Experimental results

Task: give the experimental result for Sb2Os (Pnnm, Z = 2, diffraction).
Answer: volume of the unit cell 127.6 Å³, or 21.26 Å³ per atom

Q: What volume of the unit cell has been measured for Ni3In2S2 (shandite, R-3m, hexagonal axes, 21 atoms per cell, 300 K, hexagonal setting, X-ray diffraction)?
A: 337.9 Å³, or 16.09 Å³ per atom.

Q: What volume of the unit cell has been measured for BaFe2S2O (Pmmn, 12 atoms per cell, 293 K, neutron powder diffraction)?
A: 248.2 Å³, or 20.69 Å³ per atom.

Q: What volume of the unit cell has been measured for CrTe2 (P-3m1, Z = 1, single crystal, 120 K, single-crystal X-ray diffraction)?
A: 74.59 Å³, or 24.86 Å³ per atom.

Q: What volume of the unit cell has been measured for YCr2Al20 (CeCr2Al20 type, Fd-3m, Z = 8)?
A: 2967 Å³, or 16.13 Å³ per atom.

Q: What volume of the unit cell has been measured for ZnFe2O4 (spinel, Fd-3m, 56 atoms per cell, powder, quenched from 1200 C, in ZnO/ZnFe2O4 mixture from natural sphalerite, XRD Rietveld)?
A: 599.8 Å³, or 10.71 Å³ per atom.

Task: give the experimental result for BaTiO3 (R3m, hexagonal axes, Z = 3, diffraction).
Answer: volume of the unit cell 192.8 Å³, or 12.85 Å³ per atom

Q: What volume of the unit cell has been measured for Nd2Pd2O5 (P42/m, Z = 2, X-ray powder diffraction)?
A: 239.3 Å³, or 13.29 Å³ per atom.

Q: What volume of the unit cell has been measured for Sr2MoO4 (K2NiF4 type, tetragonal, I4/mmm, 14 atoms per cell, powder X-ray diffraction)?
A: 197.3 Å³, or 14.09 Å³ per atom.

Task: give the experimental result for TaTe2 (C2/m, Z = 6, diffraction).
Answer: volume of the unit cell 473.8 Å³, or 26.32 Å³ per atom

Task: give the experimental result for C5H2NS3 (P-1, 44 atoms per cell, 295 K, diffraction).
Answer: volume of the unit cell 644.4 Å³, or 14.64 Å³ per atom

Task: give the experimental result for LaAlO3 (cubic, Pm-3m, Z = 1).
Answer: volume of the unit cell 55.18 Å³, or 11.04 Å³ per atom

Q: What volume of the unit cell has been measured for U2SiH4O10 (Fddd, 136 atoms per cell, diffraction)?
A: 1744 Å³, or 12.83 Å³ per atom.

Q: What volume of the unit cell has been measured for Ca (Fm-3m, 4 atoms per cell)?
A: 173.7 Å³, or 43.44 Å³ per atom.

Task: give the experimental result for Pb4Fe3O8Cl (hematophanite, P4/mmm, Z = 1, X-ray diffraction).
Answer: volume of the unit cell 233.7 Å³, or 14.60 Å³ per atom

Task: give the experimental result for Ba2NiWO6 (Fm-3m, Z = 4, powder, diffraction).
Answer: volume of the unit cell 523.6 Å³, or 13.09 Å³ per atom

Task: give the experimental result for Mn3NiN (Pm-3m, Z = 1, 295 K, neutron powder diffraction).
Answer: volume of the unit cell 58.44 Å³, or 11.69 Å³ per atom

Task: give the experimental result for CaSi2 (C12, R-3m, hexagonal axes, Z = 6).
Answer: volume of the unit cell 400.1 Å³, or 22.23 Å³ per atom

Q: What volume of the unit cell has been measured for Co21Zr2B6 (Cr23C6 type (tau), Fm-3m, Z = 4)?
A: 1185 Å³, or 10.22 Å³ per atom.

Task: give the experimental result for HfGa3 (I4/mmm, 8 atoms per cell, polycrystal, powder X-ray diffraction).
Answer: volume of the unit cell 135.6 Å³, or 16.95 Å³ per atom

Task: give the experimental result for Cr3RhN (Pm-3m, 5 atoms per cell).
Answer: volume of the unit cell 57.24 Å³, or 11.45 Å³ per atom

Q: What volume of the unit cell has been measured for Ga3Pu5 (Si3W5 type, I4/mcm, Z = 4)?
A: 758.9 Å³, or 23.72 Å³ per atom.

Q: What volume of the unit cell has been measured for RhBi (NiAs type, P63/mmc, 4 atoms per cell)?
A: 81.53 Å³, or 20.38 Å³ per atom.

Task: give the experimental result for SiO2 (β-cristobalite, Fd-3m, Z = 8, 673 K).
Answer: volume of the unit cell 363.4 Å³, or 15.14 Å³ per atom

Q: What volume of the unit cell has been measured for B2O3 (P31, Z = 3, diffraction)?
A: 135.8 Å³, or 9.05 Å³ per atom.

Task: give the experimental result for Rb2NaCoF6 (Fm-3m, 40 atoms per cell, powder, X-ray diffraction).
Answer: volume of the unit cell 596.9 Å³, or 14.92 Å³ per atom

Q: What volume of the unit cell has been measured for La3WCl3O6 (P63/m, Z = 2, 293 K, diffraction)?
A: 415.6 Å³, or 15.98 Å³ per atom.

Task: give the experimental result for K2CoCl4 (Pna21, 84 atoms per cell, diffraction).
Answer: volume of the unit cell 2418 Å³, or 28.78 Å³ per atom

Task: give the experimental result for Bi4Se2S (R-3m, hexagonal axes, 21 atoms per cell, least-squares re-refinement of the X-ray powder data of Vorma).
Answer: volume of the unit cell 617.1 Å³, or 29.39 Å³ per atom

Q: What volume of the unit cell has been measured for Co9S8 (Fm-3m, Z = 4)?
A: 978.6 Å³, or 14.39 Å³ per atom.

Q: What volume of the unit cell has been measured for CuInSe2 (chalcopyrite, I-42d, 16 atoms per cell)?
A: 387.5 Å³, or 24.22 Å³ per atom.

Task: give the experimental result for TbB6 (Pm-3m, 7 atoms per cell, polycrystal).
Answer: volume of the unit cell 69.1 Å³, or 9.87 Å³ per atom